DFT results

With r2SCAN+rVV10, we obtain for IrTeI in Pmmn a formation enthalpy of -0.22 eV atom⁻¹.
Calculations on AuKO2 in C2/m with r2SCAN+rVV10 yield a formation enthalpy of -0.92 eV atom⁻¹.
With r2SCAN, we obtain for ThLiSi in P-62m a formation enthalpy of -0.47 eV atom⁻¹.
With MACE-MPA-0 (machine-learned potential), we obtain for VNbTiN3 in C2/c a formation enthalpy of -1.25 eV atom⁻¹.
With HSE06, we obtain for CoP3 in Im-3 a formation enthalpy of -0.48 eV atom⁻¹. Experimentally, CoP3 (Im-3) has a formation enthalpy of -65 kcal/mol (298 K).
Calculations on Hg3IrK in Pm-3m with r2SCAN yield a formation enthalpy of -0.10 eV atom⁻¹.
With PBE, we obtain for LaAsTe in I4/mmm a formation enthalpy of -1.23 eV atom⁻¹.
Calculations on Mg2SiO4 in Fd-3m with PBEsol yield a formation enthalpy of -2.88 eV atom⁻¹. Measurements on it find a formation enthalpy of -2130 kJ/mol (298.15 K).
With r2SCAN, we obtain for ZrTaTcOs in F-43m a formation enthalpy of -0.58 eV atom⁻¹.
With r2SCAN, we obtain for PdLaGe2 in Cmcm a formation enthalpy of -0.89 eV atom⁻¹.
Calculations on Nb5BiCs2O15 in P4bm with HSE06 yield a formation enthalpy of -2.51 eV atom⁻¹.
Calculations on BaP3 in C2/m with r2SCAN+rVV10 yield a formation enthalpy of -0.82 eV atom⁻¹.
With r2SCAN, we obtain for LaNi2Rh2Si in Cmmm a formation enthalpy of -0.69 eV atom⁻¹.
Calculations on hexagonal NbB2 with r2SCAN yield a formation enthalpy of -0.76 eV atom⁻¹. Measurements on NbB2 (P6/mmm) find a formation enthalpy of -60 kcal/mol (298 K).
Calculations on BiAgCs2Br6 in Fm-3m with r2SCAN+rVV10 yield a formation enthalpy of -1.30 eV atom⁻¹.
With r2SCAN+rVV10, we obtain for SrPbBr4 in P-1 a formation enthalpy of -1.73 eV atom⁻¹.
Calculations on CuNi5Co in Cm with r2SCAN yield a formation enthalpy of 0.04 eV atom⁻¹.
With PBE, we obtain for perovskite-type Rh3CeB a formation enthalpy of -0.75 eV atom⁻¹.
Calculations on rhombohedral YOF in R-3m with PBEsol yield a formation enthalpy of -3.98 eV atom⁻¹. As measured, it has a formation enthalpy of -1235 kJ/mol (powder, 298 K, oxide melt drop solution calorimetry).
Calculations on CuAlSiSe4 in I-4 with r2SCAN+rVV10 yield a formation enthalpy of -0.61 eV atom⁻¹.
With r2SCAN, we obtain for Ti2ReGe2 in P4/mbm a formation enthalpy of -0.53 eV atom⁻¹.
With r2SCAN+rVV10, we obtain for K5AuP2 in P63/mmc a formation enthalpy of -0.49 eV atom⁻¹.
With r2SCAN, we obtain for Cr3InS6 in R3 a formation enthalpy of -0.94 eV atom⁻¹.
Calculations on Ta2SrN4 in P2/m with r2SCAN yield a formation enthalpy of -1.25 eV atom⁻¹.
With PBEsol, we obtain for Pt3Pd2RuSi3 in Amm2 a formation enthalpy of -0.65 eV atom⁻¹.
Calculations on IrCu2Nb in P4/mmm with LDA yield a formation enthalpy of -0.02 eV atom⁻¹.
Calculations on TlLiCl3 in Fm-3m with r2SCAN yield a formation enthalpy of -1.06 eV atom⁻¹.
With r2SCAN, we obtain for Ca5B3O9F in Cm a formation enthalpy of -3.23 eV atom⁻¹.
Calculations on MnLaNS in P4/nmm with r2SCAN+rVV10 yield a formation enthalpy of -1.18 eV atom⁻¹.
With PBEsol, we obtain for HfTiCN in P3m1 a formation enthalpy of -1.23 eV atom⁻¹.
Calculations on NiSrLi3P2 in R3m with r2SCAN yield a formation enthalpy of -0.83 eV atom⁻¹.
With r2SCAN+rVV10, we obtain for KNi2Ge2 in I4/mmm a formation enthalpy of -0.16 eV atom⁻¹.